DFT results

BEEF-vdW run on CdNi₆Ta (P4/mmm), -3% biaxial strain in the (001) plane finished: reflectance (589 nm) = 60.51 %, optical constant n at 589 nm = 2.994, extinction coefficient at 589 nm = 3.791, optical constant n at 193 nm = 1.250, extinction coefficient at 193 nm = 1.942
DFT (PBEsol) run on Co₈Cu₂NbTa (P-4m2), 2 + 2 superlattice finished: reflectance (589 nm) = 60.55 %, optical constant n at 589 nm = 3.258, extinction coefficient at 589 nm = 3.861, optical constant n at 193 nm = 0.984, extinction coefficient at 193 nm = 2.410
r2SCAN meta-GGA run on YbPtPb2 (P4/mmm) finished: reflectance (589 nm) = 73.90 %, optical constant n at 589 nm = 1.661, extinction coefficient at 589 nm = 4.287, optical constant n at 193 nm = 1.147, extinction coefficient at 193 nm = 1.537
DFT (PBEsol) run on In (I4/mmm), +2% uniaxial strain along [001] finished: reflectance (589 nm) = 88.78 %, optical constant n at 589 nm = 1.146, extinction coefficient at 589 nm = 6.020, optical constant n at 193 nm = 0.116, extinction coefficient at 193 nm = 1.793 [observed: unstrained In (I4/mmm): refractive index = 1 (at 488 nm)]
DFT (PBEsol) run on AlB₂P₃ (P6₃mc) finished: reflectance (589 nm) = 32.02 %, optical constant n at 589 nm = 3.587, extinction coefficient at 589 nm = 0.257, optical constant n at 193 nm = 1.798, extinction coefficient at 193 nm = 3.150
DFT (PBEsol) run on PdTa2O6 (P42/mnm) finished: reflectance (589 nm) = 20.43 %, optical constant n at 589 nm = 2.436, extinction coefficient at 589 nm = 0.662, optical constant n at 193 nm = 1.954, extinction coefficient at 193 nm = 1.325
DFT (PBEsol) run on C₃Lu₂Mo₂ (C2/m), +1.5% biaxial strain in the (001) plane, other dimensions held finished: reflectance (589 nm) = 48.10 %, optical constant n at 589 nm = 3.306, extinction coefficient at 589 nm = 2.634, optical constant n at 193 nm = 2.006, extinction coefficient at 193 nm = 2.147
r2SCAN meta-GGA run on ZnSiAs2 (I-42d), on the lattice of SnSiAs2 finished: reflectance (589 nm) = 46.89 %, optical constant n at 589 nm = 3.458, extinction coefficient at 589 nm = 2.484, optical constant n at 193 nm = 1.149, extinction coefficient at 193 nm = 2.179 [observed: unstrained ZnSiAs2 (I-42d): refractive index = 3.1 (experimental value quoted from a compilation)]
HSE06+BSE run on zinc-blende MgSe, +3% biaxial strain in the (001) plane finished: reflectance (589 nm) = 17.88 %, optical constant n at 589 nm = 2.465 [observed: unstrained MgSe (rock salt, Fm-3m): refractive index = 2.44 (at 589 nm)]
r2SCAN meta-GGA run on NbRh₂Zn (I4/mmm), +1.8% shear strain between [001] and [110] finished: reflectance (589 nm) = 54.49 %, optical constant n at 589 nm = 4.704, extinction coefficient at 589 nm = 2.969, optical constant n at 193 nm = 1.144, extinction coefficient at 193 nm = 2.455
r2SCAN meta-GGA run on CaCu₂S₄Ti (I222), at 3 GPa finished: reflectance (589 nm) = 30.11 %, optical constant n at 589 nm = 3.057, extinction coefficient at 589 nm = 1.018, optical constant n at 193 nm = 1.636, extinction coefficient at 193 nm = 1.570
DFT (PBEsol) run on FeLaO₆Ru₂ (R3) (remark: doubtful) finished: reflectance (589 nm) = 33.70 %, optical constant n at 589 nm = 2.271, extinction coefficient at 589 nm = 1.732, optical constant n at 193 nm = 2.038, extinction coefficient at 193 nm = 1.443